Mo
Electron affinity: 0.75 eV

Ce
Electron affinity: 0.60 eV

W
Electron affinity: 0.82 eV

P
Electron affinity: 0.75 eV